[r2SCAN+U] CuV6O15 (space group P1, no. 1): shear modulus = 45 GPa, Young's modulus = 115 GPa
[HSE06] zincite (zinc monoxide), sulfur-for-oxygen substitution next to a sulfur-for-oxygen substitution (S_O–S_O): metastable transition level above valence band (+2/+1) = 0.69 eV, metastable transition level below conduction band (+2/+1) = 1.84 eV, metastable transition level above valence band (+1/0) = 0.45 eV, metastable transition level below conduction band (+1/0) = 2.08 eV
[r²SCAN] LaCoSiN (space group P4/nmm): width of the hyperbolic range of photon energy = 0.41 eV, chroma C* = 4, lightness L* = 63, redness a* = 4, yellowness b* = 2, least plasma energy over polarisations = 0.84 eV
[HSE06] fenaksite (KNaFeSi4O10): calculated least direct gap = 3.19 eV
[r²SCAN] Rb5Hg3F12 (space group P-62m): states at the Fermi level per eV per atom of its element (Hg 5d) = 0.84, states at the Fermi level per eV per atom of its element (F 2p) = 0.43
[rev-vdW-DF2] AlTe (space group Fm-3m): density of states within about 0.2 eV of the Fermi level = 0.446 states/eV per atom, mean Fermi velocity = 9.819 10⁵ m/s, energy relative to the R3m structure = 131.8 meV/atom
[r²SCAN] YSc3Mg3 (space group P63/m, no. 176): field gradient Vzz (Mg) = 0.29 ×10²¹ V/m², field gradient's asymmetry (Mg) = 0.62, quadrupole coupling size (Mg) = 1.42 MHz, highest NQR line (Mg) = 0.400 MHz
[PBEsol] Li3AgAu2At6 (space group P31m, no. 157): volume = 35 Å³/atom
[r²SCAN] Pa8ZrS17 (space group C2/m, no. 12): mean Bader charge (Pa) = 2.21 e, mean Bader charge (Zr) = 2.08 e, mean Bader charge (S) = -1.16 e
[r²SCAN] BaPdGe (space group P213, no. 198), neutral missing germanium atom (V_Ge), in the germanium-rich limit: unrelaxed formation energy = 2.85 eV, change of net moment = 0.0 μB
[PBEsol] SrBiFeNbO6 (space group R3, no. 146), ε_biax = -2.25% in the (0001) plane, all other strains zero: largest spin moment on one atom = 3.458 μB, energy relative to the unstrained cell = 12.93 meV/atom, mean in-plane stress, positive in tension = -7.723 GPa
[r²SCAN] SrCo4In6 (space group Fmm2): magnetisation = 0.31 T, spin polarisation at Fermi level = 85 %
[PBE] Sr3Cr2O8 (space group R-3m, no. 166): lattice constant a = 5.628 Å, lattice constant c = 20.274 Å [measured: a = 5.572, c = 20.172 Å (trigonal R-3m, 300 K, powder XRD)]
[r2SCAN + spin-orbit coupling] Hf2N2S (space group P-3m1, no. 164): undoped Seebeck coefficient (a, 600 K) = -339 μV/K, undoped Seebeck coefficient (a, 900 K) = -276 μV/K, undoped Seebeck coefficient (c, 600 K) = 439 μV/K, undoped Seebeck coefficient (c, 900 K) = 290 μV/K
[r²SCAN] TiMnB3 (space group Cmcm, no. 63): plasma frequency = 2.63 eV, rms Fermi velocity = 3.17 ×10⁵ m/s, resistivity times mean free path = 25.2 ×10⁻¹⁶ Ω m², lowest plasma frequency = 2.07 eV, highest plasma frequency = 2.87 eV, resistivity times mean free path along best axis = 20.4 ×10⁻¹⁶ Ω m²
[LDA] Au5In (space group P-6m2, no. 187): calculated band gap = 0.0 eV
[r2SCAN + spin-orbit coupling] AgCdInSe3 (space group Cm, no. 8) (remark: The undoped crystal's own electrons and holes change the coefficient by 10 μV/K or more up to 10¹⁸ per cm³ at 300 K, up to 10¹⁹ at 600 K and up to 10²⁰ at 900 K, and the second set's often at heavier doping and lower temperature too. Those values, of which some even have their sign reversed, hang on the gap, and on giving electrons and holes the same relaxation time. r2SCAN usually makes a gap too narrow. HSE06 gives these bands a gap of 0.71 eV): undoped conductivity over relaxation time (300 K) = 0.041 ×10¹⁸ per Ω m s, undoped conductivity over relaxation time (600 K) = 0.59 ×10¹⁸ per Ω m s, undoped conductivity over relaxation time (900 K) = 1.6 ×10¹⁸ per Ω m s
[r2SCAN+rVV10] SrCoGa (space group P4/nmm): permittivity at 633 nm (ε1) = -3.1, permittivity at 633 nm (ε2) = 15
[r2SCAN+U+rVV10] LaVF7 (space group P-1, no. 2) (remark: the magnetic order is undecided): largest atomic moment = 0.77 μB, magnetisation = 0.09 T, lead of parallel spins over the best other order = 0.0 meV per magnetic atom
[r2SCAN+rVV10] WC(11-20) with an YH2(111) overlayer: work of separation = 2.50 J/m², shortest distance across = 1.89 Å, contact potential = -1.96 eV
[r²SCAN] ScZrAu2 (space group Pm, no. 6): bulk modulus = 127 GPa
[r²SCAN] GeBi4Te7 (space group P-3m1, no. 164), nickel-for-bismuth substitution (Ni_Bi) (site 2 of 2), 1-in-12 replacement (remark: doubtful: it includes the strain energy of another functional's geometry): substitution energy = 1.4 eV
[r²SCAN] cubic magnesium dioxide: mean linear thermal expansion at 300 K = 8.8 ppm/K, mean linear thermal expansion from 300 to 1000 K = 11.0 ppm/K, fully quasi harmonic thermal expansion at 300 K = 9.0 ppm/K, mean Gruneisen parameter at 300 K = 1.15, thermal pressure at 300 K = 3.6 MPa/K, zero point swelling = 1.09 % of volume
[r²SCAN] YZnAsS (space group R-3m, no. 166): electrons per atom (filled shells, Y 4d) = 1.8, electrons per atom (filled shells, Zn 3d) = 10, band centre from the valence band top (filled shells, Zn 3d) = -7.34 eV, electrons per atom (filled shells, As 4s) = 1.7, band centre from the valence band top (filled shells, As 4s) = -10.98 eV, electrons per atom (filled shells, As 4p) = 4.5